When trigonal SrZn<sub>2</sub>N<sub>2</sub> (P-3m1, trigonal) is calculated with DD-RSH-CAM with spin-orbit coupling, the theoretical VBM–CBM gap is 2.0 eV. As measured, it has a band gap of 1.6 eV (powder).
We ran an independent-particle absorption spectrum (r2SCAN, shifted to HSE06's gap) on orthorhombic K<sub>2</sub>CdO<sub>2</sub> (Pbcn, orthorhombic) and found that its double refraction for 589 nm light is 0.130, its real refractive index (589 nm) is 1.89 and its theoretical absorption onset offset E<sub>onset</sub> − E<sub>g</sub> is 0.11 eV.